First-principles data

When Tl2TiBr6 [P21/c] is calculated with r2SCAN+rVV10, the calculated band gap Eg is 1.53 eV.
When Sc4Hf2TlIn [P4/mmm] (m/n superlattice, m = 2, n = 2) is calculated with v2-sregTM, the calculated band gap Eg is 0.00 eV.
We ran DFT-HSE06 on C30H38O6 [P-1] and found that its calculated band gap Eg is 2.65 eV.
We ran G0W0 with spin-orbit coupling on InAsSe [Pnma] and found that its calculated band gap Eg is 1.43 eV.
We ran r2SCAN+rVV10 on C13H18N2O4 [P-1] and found that its calculated band gap Eg is 3.56 eV.
When Sn2BiSbS5 [Cmc21] is calculated with MGGAC, the calculated band gap Eg is 0.28 eV.
We ran PBEsol+SOC on MnFe5PtCo [Amm2] and found that its calculated band gap Eg is 0.00 eV.
We ran DFT-HSE06 on zincblende indium monoarsenide and found that its calculated band gap Eg is 0.43 eV. Experimentally, it has a band gap of 0.36 eV (zinc blende).
When hydroxyl topaz (Al2SiO4(OH)2) [Pnma] is calculated with r2SCANh, the calculated band gap Eg is 7.40 eV.
We ran DFT-r2SCAN on Na2Ba5Sr10Si32 [P1] and found that its calculated band gap Eg is 0.98 eV.
When TlHSe [P-1] is calculated with RS-DDH, the calculated band gap Eg is 1.44 eV.
We ran DFT-HSE06 on LB4 (Li2B4O7) [I41cd] and found that its calculated band gap Eg is 7.76 eV. In experiments on Li2B4O7 (I41cd), the optical gap is 7.3 eV (absorption edge).
We ran HSE06+D3(BJ) on C4H6N4O3S2 [P-1] (-1.5% biaxial strain parallel to (100), zero out-of-plane strain) and found that its calculated band gap Eg is 4.38 eV.
We ran DFT-r2SCAN on SnSiMn6Ge4 [P6/mmm] and found that its calculated band gap Eg is 0.00 eV.
When Li2ScInCl6 [R-3] is calculated with DFT-HSE06, the calculated band gap Eg is 3.93 eV.
When ordered InSb0.25As0.75 [Pmn21] is calculated with DFT-HSE06, the calculated band gap Eg is 0.38 eV.
When LiPbRu2O8 [C2/m] is calculated with DFT-HSE06, the calculated band gap Eg is 0.00 eV.
When rocksalt common salt [Fm-3m] is calculated with DFT-HSE06, the calculated band gap Eg is 6.56 eV. When it is measured, the band gap is 9.1 eV.
When lithium hydrogen carbonate (LiHCO3) [P21/c] is calculated with DFT-HSE06, the calculated band gap Eg is 7.84 eV.
When tetragonal YNbO4 [I41/a] is calculated with DSH, the calculated band gap Eg is 6.47 eV. In the lab, YNbO4 (C2/c) shows a band gap of 4.4 eV (transmittance).
When K2Mn2Br7 [P-1] is calculated with DFT-HSE06, the calculated band gap Eg is 0.38 eV.
We ran an optimally tuned hybrid with spin-orbit coupling on Rb2Sn2Te3 [C2/c] and found that its calculated band gap Eg is 1.12 eV.
We ran DFT-HSE06 on Li2EuGeSe2S2 [C2] and found that its calculated band gap Eg is 2.00 eV.
When cubic BaSnO3 [Pm-3m] is calculated with BEEF-vdW, the calculated band gap Eg is 0.45 eV. Experimentally, it has a band gap of 2.95 eV (cubic perovskite, single crystal, optical transmission).